Simulation summary

Calculations on an isolated Pd solute atom in orthorhombic NbRe [Cmmm] with r²SCAN yield a dissolution energy of palladium of 0.65 eV, a ΔH_sol(Pd) at saturation of 1.10 eV and a volume change per Pd solute atom of 0.7 Å3.

With r2SCAN+rVV10, we obtain for Tl4Nb2O7 [P-3m1] a valence-band separation E_v1 − E_v2 of 1.02 eV.

With r²SCAN, we obtain for hexagonal K3Ta3Si2O13 [P-62m] a cohesive energy E_c including the spin-orbit interaction of 6.37 eV per atom.

Calculations on monoclinic Li2In2SiS6 [Cc] with r²SCAN yield an average Li Bader charge of 0.90 e, an average In Bader charge of 1.37 e, an average Si Bader charge of 2.73 e and an average S Bader charge of -1.21 e.

With r2SCAN+U shifted to the HSE06 gap, we obtain for triclinic Li2CrV(PO4)2(OH)2 [P-1] a n(0) of 1.74, an electronic contribution to the dielectric constant of 3.03, an optical constant n at 589 nm of 1.76, a long-wavelength birefringence of 0.021, a double refraction for 589 nm light of 0.022 and an Abbe number V_d of 41.

With r²SCAN, we obtain for cubic La4IrAl [F-43m] an interstitial electron count per f.u. of 0.04.

Calculations on orthorhombic Sr2YGaS5 [Cmc21] with r²SCAN yield an electron–LO-phonon coupling constant α_e of 1.57, a stabilisation energy of the electron polaron of 51 meV, an electron polaron effective mass of 0.48 m₀, a hole Fröhlich coupling constant of 2.52, a polaron binding energy E_p (holes) of 84 meV and an effective mass of the hole polaron of 2.0 m₀.

With r2SCAN with spin–orbit coupling, we obtain for NaSrInCl6 [P-31c] a valence-band spin splitting Δ_v of 0.00 meV, a spin-splitting parameter α of the valence band of 0.00 eV Å, a spin-orbit-induced spin splitting in the conduction band of 0.00 meV and a conduction-band spin-splitting coefficient α of 0.00 eV Å.

Calculations on tetragonal CuAu7Al2 [I4/mmm] with r²SCAN yield an average Bader volume of Cu of 11.9 Å3, an average Bader volume of Au of 21.7 Å3 and an average Bader volume of Al of 5.5 Å3.

Calculations on TbUSe4 [C2/m] with r2SCAN+rVV10 shifted to the HSE06 gap yield a refractive index for 589 nm light polarised at an angle of 3° to the a-axis of 2.96, a refractive index n at 3° from [010] (λ = 589 nm) of 3.50 and a refractive index (589 nm, nearly ⊥ ab plane) of 3.73.

With r2SCAN+rVV10 with HSE06 band edges, we obtain for the 2D heterostructure PbFI/WTe2 (remark: this method failed a lab check: barrier for holes) a valence band step from PbFI to WTe2 of 2.278 eV.

With r²SCAN, we obtain for double perovskite Ba2YRuO6 a formation energy relative to the convex hull of 0.0 meV/atom, a cohesive energy per atom of 5.91 eV per atom and a mass per unit volume of 6.40 g/cc.

With HSEsol, we obtain for tetragonal WSi2 [I4/mmm] an a of 3.189 angstrom and a cell length c of 7.768 angstrom. Experiment gives it a = 3.2, c = 7.81 Å (C11b).

Calculations on triclinic C10H7BF2N2O2 [P-1] with r2SCAN+rVV10 yield a formation energy relative to the convex hull of 260 meV/atom, a cohesive energy per atom of 5.38 eV per atom and a mass per unit volume of 1.68 g/cc.

With r²SCAN, we obtain for scheelite-type HfSiO4 an average vibrational frequency of the hafnium atoms of 166 cm^-1, an average vibrational frequency of the silicon atoms of 560 cm^-1 and an average vibrational frequency of the oxygen atoms of 533 cm^-1.

Calculations on monoclinic Cu2SbNS8 [C2] with HSE06+D3(BJ) yield a theoretical band gap of 1.47 eV.

With a learned potential, harmonic, on a structure that the potential relaxed and DFT didn't, we obtain for hexagonal Zr4C3Bi [P63/mmc] a MLIP-predicted lowest ω_opt(Γ) (< 0 if imaginary) of 47 cm^-1, a highest zone-centre mode wavenumber from an ML force field neglecting LO/TO splitting of 603 cm^-1, a minimum phonon frequency over cell-doubling q-points with a machine-learned interatomic potential (negative values denote imaginary frequencies) of 25 cm^-1, a frequency of the most unstable phonon mode with a machine-learned interatomic potential (negative, or 0 if all modes are stable) of 0 cm^-1, a phonon ω_max (MLIP) of 617 cm^-1 and an average phonon frequency from a machine-learning interatomic potential of 312 cm^-1.

Calculations on orthorhombic KVO(AsO4) [Pna21] with r2SCAN+U yield a c-axis hole effective mass of 12 m₀, a hole eff. mass (a direction) of 18 m₀ and a hole mass along the b-axis of 29 m₀.

Calculations on a film of CuBS2(110) (I-42d) on K3As(10-11) (P63/mmc) with r2SCAN+rVV10 yield a work of separation W_sep of 0.673 J/m^2, a shortest film–substrate distance of 2.31 angstrom and an interfacial dipole of 2.19 eV.

Calculations on orthorhombic Rb2WS4 [Pnma] with r2SCAN+rVV10 yield an electron m* (∥ b) of 0.73 m₀, an effective electron mass in the c direction of 1.7 m₀ and an electron effective mass along a of 1.8 m₀.

With r²SCAN, we obtain for orthorhombic La3AgZn [Cmcm] a saturation magnetisation μ_0M_s of 0.028 T and a spin polarisation P(E_F) of 11 %.

Calculations on CoAuS2 [R-3m] with r²SCAN yield a stiffness matrix element C11 of 173 GPa, a stiffness matrix element C12 of 56.2 GPa, a stiffness matrix element C13 of 72.2 GPa, a stiffness matrix element C33 of 366 GPa, a stiffness matrix element C44 of 26.2 GPa and a stiffness matrix element C14 of -1.1 GPa.

Calculations on tetragonal CaLa2Ga3 [P4/mmm] with BEEF-vdW yield a DOS near E_F (about ±0.2 eV) of 0.811 states/eV per atom.

Calculations on Ti3In [Pm-3m] with r²SCAN yield a highest magnetic moment on any atom of 1.25 μ_B, a saturation magnetisation μ_0M_s of 0.72 T, an abs(P(E_F)) of 27 % and an E(lowest non-FM order) − E(FM) of 22 meV per magnetic atom.

With r2SCAN+rVV10, we obtain for the (101) surface of In2TeSe2 [I41md] a surface energy γ of 0.52 J/m^2.

With r2SCAN+rVV10, we obtain for the monoclinic Ta2RhS6 (40-1) surface [C2/m] (terminated by S over S, Ta, S and Rh) a vacuum work function of 6.30 eV.

Calculations on ilmenite NaSbO3 with r2SCAN shifted to the HSE06 gap yield a n(0) of 1.75, an electronic contribution to the dielectric constant of 3.08, an optical constant n at 589 nm of 1.78, a long-wavelength birefringence of 0.055, a double refraction for 589 nm light of 0.060 and an Abbe number V_d of 42. Experiment gives it a refractive index of 1.75 (powder, commercial grade, about 95% pure) and a size of the birefringence of 0.21 (at 589 nm, optically negative, rotary compensator).

With r2SCAN and r2SCAN+rVV10, we obtain for orthorhombic La3AlS6 [Cmc21] an electronic contribution to the dielectric constant of 5.54, an ε_ion of 7.24, an index of refraction (n) of 2.35, a birefringence Δn of 0.048, a normal-incidence reflectivity from ε_∞ of 0.163 and an electronic polarizability volume of 37.2 Å³ per formula unit.

Calculations on KNaBeCl4 [P21/m] with r2SCAN+rVV10 yield an electric field gradient (EFG) V_zz at potassium nuclei of -0.92 ×10²¹ V/m², an asymmetry parameter of the electric field gradient at K of 0.36, a magnitude of e²qQ/h at the K site of 1.34 MHz, a maximum potassium nuclear quadrupole resonance (NQR) frequency of 0.685 MHz, an electric field gradient (EFG) V_zz at sodium nuclei of 0.41 ×10²¹ V/m² and an asymmetry parameter of the electric field gradient at Na of 0.61.

With r²SCAN, we obtain for hexagonal Sr2AgCuAs2 [P-6m2] a cell volume per atom of 23.7 A^3/atom.

With r2SCAN shifted to the HSE06 gap, we obtain for monoclinic Cd3GeSe2F6 [C2/m] a n(0) of 2.01, an electronic contribution to the dielectric constant of 4.03, an optical constant n at 589 nm of 2.09, a long-wavelength birefringence of 0.163, a double refraction for 589 nm light of 0.188 and an Abbe number V_d of 15.

Calculations on Tl3AgMn2Cl9 [P-3m1] with r2SCAN+U+rVV10 yield a partial DOS of Tl 6s states at E_F per eV and Tl atom of 0.00, a partial DOS of Tl 6p states at E_F per eV and Tl atom of 0.001, a partial DOS of Ag 4d states at E_F per eV and Ag atom of 0.42, a partial DOS of Mn 3d states at E_F per eV and Mn atom of 0.18 and a partial DOS of Cl 3p states at E_F per eV and Cl atom of 0.12.